DFT results

At the DFT (r2SCAN) level, La2Co2Cu (Immm) shows a bulk modulus K of 71 GPa.

According to BLYP, Cu12Sb4S13 (I-43m) has a bulk modulus K of 47 GPa. In the lab, it shows a bulk modulus of 56.4 GPa (cubic tetrahedrite, low-pressure region, synchrotron X-ray diffraction in diamond anvil cell).

At the PET-OMat-S (machine-learned potential) level, ScYN2 (P4/nmm) (m/n superlattice, m = 2, n = 2) shows a bulk modulus K of 167 GPa.

At the r2SCAN+U level, V3Fe2CuO12 (P-1) shows a bulk modulus K of 102 GPa.

According to DFT (r2SCAN), Au3PbO6 (R-3) has a bulk modulus K of 100 GPa.

At the DFT (r2SCAN) level, AcCd2Al2 (I4/mmm) shows a bulk modulus K of 64 GPa.

According to DFT (r2SCAN), Mg3As2 (R-3c) has a bulk modulus K of 52 GPa.

According to r2SCAN+U, Co2Ca3O7 (Cc) has a bulk modulus K of 135 GPa.